Calculated properties

formula & space group & system & theory & result & expt. \\
\hline
hexagonal PbAgTb & P6₃mc, hexagonal & conduction-band electrons & hybrid DFT (HSE06) & Seebeck coefficient S at T = 600 K and doping concentration 1e+18 cm⁻³ -22 uV/K; Seebeck coefficient S at T = 600 K and doping concentration 1e+19 cm⁻³ -22 uV/K; Seebeck coefficient S at T = 600 K and doping concentration 1e+20 cm⁻³ -23 uV/K; Seebeck coefficient S at T = 600 K and doping concentration 1e+21 cm⁻³ -24 uV/K & - \\
triclinic InVO₅P & P1̄, triclinic & at 600 K & r2SCAN+U & κL ∥ a (within one 100 nm grain) 2.3 W/mK; lattice thermal conductivity κL of an individual 100 nm crystallite along the b axis 2.8 W/mK; c-axis κph within one 100 nm crystallite 2.0 W/mK & - \\
tetragonal AlNi₂Ge₃ & P4̄m2, tetragonal & - & DFT (r2SCAN) & density ρ 6.75 g/cc; formation energy ΔEcp relative to the most competing phases 36 meV per atom; E_coh per atom 4.37 eV/atom; D(EF) 0.29 per eV per atom & - \\
rhombohedral Mg₂CaSr₄ & R3̄m, rhombohedral & - & DFT (r2SCAN) & interband ε2 at 3 eV 3.4; interband ε2 at 5 eV 2.1 & - \\
HfZrTa2Sn2 & I4mm & - & DFT (r2SCAN) & calculated electronic band gap 0.00 eV & - \\
ZrTiPd & I4mm & - & DFT-PBEsol & frequency of the lowest Γ-point optical mode (negative values denote imaginary frequencies) 132.2 cm^-1 & - \\
tetragonal Cu₂Ti₂GeSiAs₂ & P4̄m2, tetragonal & - & DFT (r2SCAN) & perceptual lightness L* 75; a* value 0.00; CIELAB b* -1; CIELAB chroma C* 1 & - \\
LaCuGa5 & P4/mmm & - & DFT (r2SCAN) & orbital-resolved DOS at EF for La 5d (eV⁻¹ per La atom) 0.40; orbital-resolved DOS at EF for La 4f (eV⁻¹ per La atom) 0.15; orbital-resolved DOS at EF for Cu 3d (eV⁻¹ per Cu atom) 0.14; orbital-resolved DOS at EF for Ga 4s (eV⁻¹ per Ga atom) 0.079; orbital-resolved DOS at EF for Ga 4p (eV⁻¹ per Ga atom) 0.30 & - \\
rhombohedral IrRuF₆ & R3̄, rhombohedral & at 300 K & DFT (r2SCAN) & lattice thermal conductivity κL in the a direction 16 W/mK; κL,b 16 W/mK; phonon thermal conductivity parallel to c 23 W/mK & - \\
cubic Rh₇Er₄Ge₆ & Im3̄m, cubic & v_Er⁰ defect, Er-rich & DFT (r2SCAN) & defect formation energy (no ionic relaxation) 4.68 eV; change in total magnetization ΔM (4f moments not counted) 0.0 μB & - \\
calciotantite (Ta₄CaO₁₁) & - & - & revTPSS & V/N 13.0 Å3/atom & volume 12.81 Å³/atom (diffraction) \\
trigonal Bi₂Ca₂Se₅ & P3̄m1, trigonal & Seᵢ defect & hybrid DFT (HSE06) & transition level ε(2+/0) measured from the VBM 0.43 eV; transition level ε(2+/0) measured down from the CBM 1.01 eV & - \\